hexagonal diamond silicon, at 2 GPa | GW (G0W0@PBE) | calculated smallest direct gap 1.706 eV [experiment: Si (Fd-3m) at ambient pressure: smallest direct gap 3.4 eV (298 K, at Γ)]
NbCoCl<sub>6</sub> (space group P312, no. 149) | r²SCAN+U | density 2.87 g/cm³ | energy above competing phases 39 meV/atom
Ba3VO5 (space group I4/mcm) | PBE | largest atomic moment 0.65 μB | magnetisation 0.07 T | size of the spin polarisation at Fermi level 100 % | lead of parallel spins over the best other order 5 meV per magnetic atom
BiZn<sub>3</sub> (space group I4/mmm, no. 139), on the lattice of Zn3Sn | r2SCAN | calculated band gap 0.00 eV
AgLiTe (space group F-43m, no. 216) | r²SCAN+rVV10 | density 5.70 g/cm³ | energy above competing phases 25 meV/atom | cohesive energy 3.04 eV/atom
Rb2CaHfO4 (space group P2/c) | r²SCAN, of the electrons alone, at long wavelengths | refractive index 1.849 | birefringence 0.074
Co<sub>6</sub>NbTa (space group Fm-3m, no. 225), Vac<sub>Ta</sub><sup>0</sup> center, 32-atom cell | LDA | density of states within about 0.4 eV of the Fermi level 1.348 states/eV per atom | spin polarisation near the Fermi level -12.46 % | net spin moment of the cell 5.893 μB | largest spin moment on one atom 0.404 μB
PbIn<sub>2</sub>Li (space group P4/mmm, no. 123) | r2SCAN | magnetic moment 0.00 μB/atom
Al<sub>3</sub>BP<sub>4</sub> (space group P-43m, no. 215) | PET-OMAD-S (machine-learned potential) | longitudinal speed of sound in a polycrystal 8.142 km/s | transverse speed of sound in a polycrystal 4.541 km/s | elastic Debye temperature 574.5 K
PtHfS<sub>4</sub> (space group P2/m, no. 10), -1% biaxial strain in the (100) plane | PBE0@PBE | calculated smallest direct gap 2.376 eV
VNa<sub>2</sub>SiO<sub>5</sub> (space group P4/nmm, no. 129) | r2SCAN (remark: the magnetic order is undecided) | magnetic moment 0.00 μB/atom
GaF<sub>3</sub> (gallium fluoride) (space group Pm-3m, no. 221) | r2SCAN | volume 13.3 Å³/atom [experiment: GaF3 (R-3c): volume 11.77 Å³/atom (293 K, diffraction)]
CuTh<sub>2</sub> (space group I4/mcm, no. 140) | isotropic Eliashberg theory in PBEsol | superconducting temperature by isotropic Eliashberg theory 3.1 K [experiment: superconducting temperature 3.49 K]
PbSn2O3 (space group P21/m), sheet, 2 layers | rev-vdW-DF2 | cleavage energy 0.42 J/m2
NaCl-type lutetium monotelluride | PBE | density 9.09 g/cm³ | energy above competing phases 62 meV/atom | cohesive energy 4.34 eV/atom | states at Fermi level 0.60 per eV per atom
AlScN<sub>2</sub> (space group P3m1, no. 156), -3% biaxial strain in the (0001) plane | PBEsol | calculated band gap 2.92 eV